- PbCl4 (I-42m): SCAN+rVV10 cell volume per atom 29.5 Å³/atom; vs experiment: PbCl4 (C2/c): volume = 30.40 Å³/atom (150 K, diffraction)
- Zr4NiCo (I422): MACE-MPA-0 (machine-learned potential) cell volume per atom 18.6 Å³/atom
- C8H7ClO3 (P21): r²SCAN+rVV10 cell volume per atom 10.2 Å³/atom
- EuGaGe (P6_3/mmc): r2SCAN cell volume per atom 23.1 Å³/atom; vs experiment: volume = 23.68 Å³/atom (292 K, diffraction)
- RbScTe2 (P6_3/mmc): r2SCAN cell volume per atom 34.3 Å³/atom
- Mg8Ir2Sn (Immm): r2SCAN cell volume per atom 19.0 Å³/atom
- Ba2SrSO6 (Fm-3m), under 4.5 GPa pressure: r2SCAN cell volume per atom 13.3 Å³/atom
- Y2FeRuO7 (Imma): r²SCAN+U cell volume per atom 11.8 Å³/atom